HSE06 gives AsBr6NiRb (P312) a calculated direct band gap of 3.34 eV. HSE06 gives CH6ClNO (Pbcm) a calculated direct band gap of 6.91 eV and a calculated band-gap energy (incl. SOC) of 6.90 eV. HSE06 predicts that Br2F4HgRu (C2/m) has a calculated direct band gap of 2.38 eV. HSE06 predicts that AlCaO6Os (P-31c) has a calculated direct band gap of 1.22 eV. HSE06 predicts that AuCaLaTe3 (Cmcm) has a calculated direct band gap of 1.42 eV, a calculated band-gap energy (incl. SOC) of 1.09 eV and a calculated minimum direct band gap with spin-orbit coupling of 1.23 eV. HSE06 gives half-Heusler PbPdZr a calculated direct band gap of 1.39 eV, a calculated band-gap energy (incl. SOC) of 0.49 eV and a calculated minimum direct band gap with spin-orbit coupling of 1.06 eV. B3LYP predicts that IIn (Cmcm) (based on the r²SCAN-rVV10 crystal structure) (remark: it relaxed far from the starting structure) has a calculated direct band gap of 2.19 eV. HSE06 gives CdHfO3 (Pnma) a calculated direct band gap of 4.06 eV. HSE06 predicts that K2O3Zn2 (C2/m) has a calculated direct band gap of 3.10 eV and a calculated band-gap energy (incl. SOC) of 3.10 eV. Measurements on CaCuP (hexagonal, planar Cu-P sheets, P63/mmc) find an optical gap of 2.5 eV (film, optical transmission and reflection). HSE06 predicts that CaCuP (P63/mmc) has a calculated direct band gap of 1.35 eV, a calculated band-gap energy (incl. SOC) of 0.40 eV and a calculated minimum direct band gap with spin-orbit coupling of 1.34 eV. r2SCAN+U predicts that 2H-AgCoO2 has a calculated direct band gap of 2.39 eV. HSE06 gives CsLaSiO4 (P212121) a calculated direct band gap of 6.31 eV and a calculated band-gap energy (incl. SOC) of 6.27 eV. HSE06 predicts that AlO3Sm (Pnma) (remark: 4f levels left out) has a calculated direct band gap of 6.21 eV. r2SCAN predicts that FeOsTe4 (P2/m) has a calculated direct band gap of 1.01 eV and a calculated band-gap energy (incl. SOC) of 0.52 eV. HSE06 gives Ba3F3Se (R-3) a calculated direct band gap of 0.93 eV and a calculated band-gap energy (incl. SOC) of 0.93 eV. When MgN2Si (Pna21) is measured, the smallest direct gap is 6.35 eV (film, optical transmittance). HSE06 gives MgN2Si (P41212) a calculated direct band gap of 4.96 eV.